When matlockite-type BaFCl (at 3 GPa) is calculated with DFT (PBEsol), the entropy at 298.15 K is 100.23 J/(mol K).

We ran PBEsol, harmonic on BaMg2Sb2 [I4/mmm] (element: Ba) and found that its ratio of the lowest phonon gap's upper edge to its lower (1 if there is no gap) by PBEsol is 1.4, its zero-point energy by PBEsol is 25.0 meV per atom, its vibrational entropy at 298 K by PBEsol is 207.0 J/(mol K), its harmonic heat capacity at 298 K by PBEsol is 119.0 J/(mol K), its mean frequency of Ba's vibrations by PBEsol is 57 cm⁻¹ and its root-mean-square displacement of Ba along one axis at 298 K by PBEsol is 0.148 Å.

When Hf3Zr3N [R3] is calculated with PBEsol, quasi-harmonic to first order, at constant pressure, the heat capacity at constant pressure at 300 K by PBEsol is 164.5 J/(mol K).

When Pd3W4S14 [P312] is calculated with r2SCAN+rVV10, harmonic, the ratio of the lowest phonon gap's upper edge to its lower (1 if there is no gap) by r2SCAN is 1.11, the zero-point energy by r2SCAN is 49.4 meV per atom and the vibrational entropy at 298 K by r2SCAN is 500 J/(mol K).

When RbLiSiP2 [P4_222] is calculated with r2SCAN+rVV10, harmonic, at constant volume, the harmonic heat capacity at 298 K by r2SCAN is 107.0 J/(mol K).

We ran PET-OMAD, quasi-harmonic to first order, at constant pressure, on a structure that the potential relaxed and DFT didn't on HgInSbTe [R3m] and found that its heat capacity at constant pressure at 300 K by a learned potential is 98.0 J/(mol K).

When Nb3Te4 [P6_3/m] is calculated with PBEsol, quasi-harmonic to first order, at constant pressure, with the electrons' part, if any, the heat capacity at constant pressure at 300 K by PBEsol is 170.1 J/(mol K).

As measured, PtSn (P63/mmc) at ambient pressure has a heat capacity of 50.2 J/(mol K) (298.15 K). We ran DFT (PBEsol) on NiAs-type PtSn (at 6 GPa) and found that its lowest optical phonon at the zone centre (negative if imaginary) is 86.43 cm⁻¹, its mean linear thermal expansion coefficient at 300 K is 7.274 10⁻⁶/K, its thermal expansion coefficient across the c axis at 300 K is 7.695 10⁻⁶/K, its thermal expansion coefficient along the c axis at 300 K is 6.431 10⁻⁶/K, its mean Grüneisen parameter at 300 K is 1.846 and its heat capacity at constant pressure at 300 K is 49.22 J/(mol K).

When Na7LiS4 [P-43m] is calculated with PET-OMAD-S (machine-learned potential), the mean linear thermal expansion coefficient at 300 K is 27.51 10⁻⁶/K, the mean Grüneisen parameter at 300 K is 1.421, the heat capacity at constant pressure at 300 K is 290.3 J/(mol K) and the entropy at 298.15 K is 375.8 J/(mol K).

Experimentally, Si (Ia-3) has a volume of 18.26 Å³/atom (diffraction). Experimentally, Si (cubic, Fd-3m) has a standard entropy of 4.5 cal/(mol K). We ran PET-OMAD, anharmonic (SCPH), at 300 K, on a structure that the potential relaxed and DFT didn't on silicon (Si) [Fd-3m] (temperature: 300) and found that its volume at 300 K by SCPH in a learned potential is 20.16 Å³ per atom and its vibrational entropy at 300 K by SCPH in a learned potential is 20.2 J/(mol K).

When SrPt4Si4 [I422] (element: Sr) is calculated with PET-MAD, harmonic (on a structure that the potential relaxed and DFT didn't), the ratio of the lowest phonon gap's upper edge to its lower (1 if there is no gap) by a learned potential is 1.24, the zero-point energy by a learned potential is 35.0 meV per atom, the vibrational entropy at 298 K by a learned potential is 305.1 J/(mol K), the harmonic heat capacity at 298 K by a learned potential is 205.2 J/(mol K), the mean frequency of Sr's vibrations by a learned potential is 128 cm⁻¹ and the root-mean-square displacement of Sr along one axis at 298 K by a learned potential is 0.090 Å.

When Tl2CdSnSe4 [I-42m] is calculated with r2SCAN+rVV10, harmonic, at constant volume, the harmonic heat capacity at 298 K by r2SCAN is 193.6 J/(mol K).

When Sc4Bi3Sb [Pm-3m] is calculated with DFT (PBEsol), the heat capacity at constant pressure at 300 K is 194.40 J/(mol K) and the entropy at 298.15 K is 310.40 J/(mol K).

We ran DFT (PBEsol) on GaAl2As3 [P3m1] and found that its lowest optical phonon at the zone centre (negative if imaginary) is 60.13 cm⁻¹, its mean linear thermal expansion coefficient at 300 K is 4.383 10⁻⁶/K, its thermal expansion coefficient across the c axis at 300 K is 4.330 10⁻⁶/K, its thermal expansion coefficient along the c axis at 300 K is 4.490 10⁻⁶/K, its mean Grüneisen parameter at 300 K is 0.574 and its heat capacity at constant pressure at 300 K is 135.12 J/(mol K).

We ran a learned potential, harmonic, on a structure that the potential relaxed and DFT didn't on ZnBe4S5 [Imm2] and found that its ratio of the lowest phonon gap's upper edge to its lower (1 if there is no gap) by a learned potential is 1.27, its zero-point energy by a learned potential is 69.3 meV per atom and its vibrational entropy at 298 K by a learned potential is 173 J/(mol K).

When Hf2RuPdSn2 [P-4m2] (element: Sn) is calculated with r2SCAN, harmonic, at constant volume, the harmonic heat capacity at 298 K by r2SCAN is 144.6 J/(mol K).